First-principles data

Compound; Space group; System; Functional; Remark; Volume per atom [Å³ per atom]; lab value
gallium nitride (GaN); Fmm2; -; r2SCAN+rVV10; doubtful: it relaxed to a cell whose proportions differ from the given one's by over 8%; 13; GaN (P63mc): volume = 11.52 Å³/atom (diffraction)
Mo4Ru; I4/m; -; r²SCAN; -; 15; -
SrMg2Hg2; I4/mmm; -; PET-OMat-S (machine-learned potential); -; 27; -
rhombohedral BTO; -; +1.6% biaxial strain in the (11-20) plane; rigid-ion Morse (force field); doubtful; 13; unstrained BaTiO3 (R3m): volume = 12.84 Å³/atom (diffraction)
Ru0.5Ir0.5O2; P42/mnm; randomly substituted solid solution; r²SCAN; -; 11; -
TaAl2W3; P4/mmm; -; OFR2; -; 16; -
RbKAgTiOF5; Imm2; -; SevenNet-l3i5 (machine-learned potential); -; 17; -
La2RuCu; Fm-3m; -; r²SCAN; -; 23; -
terbium iron borate (TbFe3(BO3)4); P3121; -; r2SCAN+U; -; 10; -
TiSnO4; Cmmm; -; r²SCAN; -; 11; -
Li3Ag2Cu; Amm2; -2% biaxial strain in the (001) plane; PBEsol; -; 15; -
V3MoC4; P4/mmm; -; MACE-MPA-0 (machine-learned potential); -; 9; -